First-principles data

Cu5Au6Ga (space group P2/m) was studied in r2SCAN meta-GGA, where its elastic constant C$_{11}$ equals 203 GPa, its elastic constant C$_{12}$ equals 149 GPa, its elastic constant C$_{13}$ equals 99.3 GPa, its elastic constant C$_{22}$ equals 177 GPa, its elastic constant C$_{23}$ equals 140 GPa and its elastic constant C$_{33}$ equals 214 GPa.
Within r²SCAN+rVV10, BaCu$_2$O$_2$ (001) (I4$_1$/amd) on CuAlO$_2$ (01$\bar{1}$2) (R$\bar{3}$m) is found to have a work of separation W$_{sep}$ of 1.27 J/m^2, a minimum interfacial distance of 1.88 Å and an interface dipole Δ of -2.05 eV.
antiperovskite Fe$_3$SnN (space group Pm$\bar{3}$m) was studied in r2SCAN meta-GGA, where its real part of the dielectric function at 633 nm equals 1.7 and its ε$_2$ at 633 nm equals 19.
tetragonal Ag$_4$GeO$_4$ (silver orthogermanate) (space group P4$_2$/n) was studied in perturbation theory (r²SCAN), where its clamped-ion permittivity ε$_∞$ used for AMSET transport calculations equals 5.8.
Within r2SCAN meta-GGA, a (101)-oriented zircon-type europium(III) arsenate surface (terminated by Eu over 2 O) is found to have a magnetic moment within the atomic spheres of the uppermost Eu atoms of 5.99 Bohr magnetons.
Within r2SCAN meta-GGA, triclinic Sr$_2$MnN$_3$ (space group P$\bar{1}$) is found to have an energy above the ground-state hull of 0.0 meV/atom, an atomisation energy per atom of 4.45 eV/atom and a density of 4.88 g cm⁻³.
tetragonal Sc$_5$Ga$_2$Sn (space group I4/mcm) was studied in r2SCAN meta-GGA, where its plasma energy equals 1.76 eV, its v$_F$,rms equals 2.04 ×10⁵ m/s, its product of electrical resistivity ρ and carrier mean free path λ equals 35.3 ×10⁻¹⁶ Ω m², its minimum unscreened plasma frequency equals 1.75 eV, its ω$_p$,max equals 1.76 eV and its ρλ along the most favorable axis equals 35.2 ×10⁻¹⁶ Ω m².
Within DFT (PBEsol), CsHTe (space group P21/m) is found to have a total (electronic + ionic) dielectric constant of 6.3.
NaCl-type rubidium hydride was studied in r2SCAN meta-GGA, where its lattice parameter along the a axis equals 6.008 Å. When RbH (Fm-3m) is measured, a = 6.037 Å (X-ray diffraction).
trigonal Co$_2$Ge$_3$ (space group P$\bar{3}$m1) (spin-paired calculation) was studied in r2SCAN meta-GGA, where its formation energy equals 0.06 eV/atom.
cubic Pt$_4$AuSe$_8$ (space group F$\bar{4}$3m) was studied in r2SCAN meta-GGA, where its first-neighbor distance r(Pt–Se) equals 2.51 Å and its first-neighbor distance r(Au–Se) equals 2.56 Å.
Within r²SCAN+rVV10, GaSe (0001) (P$\bar{6}$m2) on CdF$_2$ (111) (Fm$\bar{3}$m) is found to have a work of separation W$_{sep}$ of 0.48 J/m^2, a minimum interfacial distance of 3.09 Å and an interface dipole Δ of -0.85 eV.
cotunnite (PbCl2) (space group Pnma) was studied in r²SCAN+rVV10, where its energy spacing of the two uppermost valence bands equals 0.00 eV.
A C-for-O substitution in tetragonal yttrium oxyfluoride was studied in r²SCAN with HSE06 band edges, where its PL FWHM (300 K, electron capture, initial charge +2) equals 0.78 eV.
Within r2SCAN meta-GGA, YRhSi (space group P4/nmm) is found to have a softest optical mode frequency at q = 0 (negative if unstable) of 130.9 cm^-1.
Within PBEsol+DMFT, L10 TiGa (space group P4/mmm) is found to have a computed energy band gap of 0.00 eV.
A sheet of rhombohedral SbSeCl (space group R$\bar{3}$m) (5 layers thick) was studied in r²SCAN+D3(BJ), where its effective mass of electrons equals 0.20 m_0.
Cr2S3 (space group R-3c) was studied in r2SCAN meta-GGA, where its mean atomic volume equals 17.1 A^3/atom.
Within DFT (PBEsol), TaWNb2P4 (space group Fmm2) is found to have a mean atomic volume of 15.2 A^3/atom.
orthorhombic Nb$_3$GaN (space group Cmcm) was studied in r2SCAN meta-GGA, where its CIE 1976 lightness equals 80, its CIELAB red-green coordinate a* equals -1, its b* value equals 2 and its CIELAB chroma equals 2.
Within r²SCAN+rVV10, 2H-VS2 (space group P63/mmc) is found to have a VB1–VB2 splitting in the spin channel of the VBM of 0.82 eV.
Within r2SCAN meta-GGA, orthorhombic MgZn$_2$S$_2$Te (space group Imm2) (-2.4% [100] uniaxial strain) is found to have a lattice parameter along the a axis of 3.936 Å, a cell parameter along the b axis of 4.081 Å, a unit-cell edge length c of 17.37 Å, a density of 4.127 g cm⁻³, a mean nearest-neighbor separation of 2.418 Å and a shortest S–X distance (X in the first shell) of 2.365 Å.
InS (space group I4/mmm) was studied in r2SCAN meta-GGA, where its computed energy band gap equals 0.30 eV. Experiment gives InS (β, orthorhombic, Pnnm) a band gap of 2.07 eV (indirect).
Within r2SCAN meta-GGA, cubic PtGe (platinum monogermanide) (space group P2$_1$3) is found to have a formation energy of -0.27 eV/atom. In experiments on PtGe (Pnma), the formation enthalpy is -91 kJ/mol (by direct synthesis calorimetry).
The F self-interstitial in PbCl2-type calcium fluoride was studied in r²SCAN with HSE06 band edges, where its zero-phonon line energy E$_{ZPL}$ for capture of an electron by the defect with charge 0 equals 7.38 eV, its E$_{rel}$ (e⁻ capture at q = 0) equals 2.80 eV, its average phonon energy ⟨ħω⟩ for electron trapping at a defect of charge 0 equals 64 meV, its lower-bound estimate of the Huang–Rhys parameter S for electron trapping in charge state 0 equals 43.5, its classical CC-diagram barrier to nonradiative electron trapping by a defect of charge 0 equals 1.87 eV and its luminescence band maximum for radiative capture of an electron by the defect with charge 0 equals 4.58 eV.
PbAl2S4 (space group I422) was studied in r2SCAN meta-GGA (remark: without LO-TO splitting), where its top zone-centre optical mode equals 511 cm^-1.
Within r²SCAN+rVV10, hexagonal Ti$_2$Sn (space group P6$_3$/mmc) (+1.5% [11$\bar{2}$0] uniaxial strain) is found to have a DOS near E$_F$ (about ±0.2 eV) of 0.476 states/eV per atom, a strain energy per atom of 2.308 meV/atom and a σ (uniaxial, tension positive) of 2.739 GPa.
Within r2SCAN meta-GGA, delta-Gd$_6$UO$_{12}$ is found to have a conduction-band density-of-states effective mass of 22 m_0, a N$_C$ (300 K) of 2.5e+21 cm⁻³, a separation between the lowest conduction band and the next one of the same spin of 0.71 eV, an effective mass of holes of 5.1 m_0, a hole DOS effective mass of 17 m_0 and a valence-band effective DOS at room temperature of 1.7e+21 cm⁻³.
Ibam SiSe2(100) on P212121 BaGeO3(001) was studied in r²SCAN+rVV10, where its work of separation W$_{sep}$ equals 0.21 J/m^2, its minimum interfacial distance equals 3.06 Å and its interface dipole Δ equals 0.19 eV.
Within HSE06 hybrid DFT, triclinic ZrS$_2$I$_2$ (space group P$\bar{1}$) is found to have a computed energy band gap of 2.04 eV.
Ca2Pd2In (space group C2/c) was studied in r2SCAN meta-GGA, where its ħω_ph at 50% of cumulative ρ(77 K) equals 9.8 meV.
Within HSE06 hybrid DFT, Sr2InTaO6 (space group I4/m) is found to have a computed energy band gap of 5.92 eV. Measurements on Sr2InTaO6 (P21/c) find a band gap of 3.84 eV (powder, diffuse reflectance).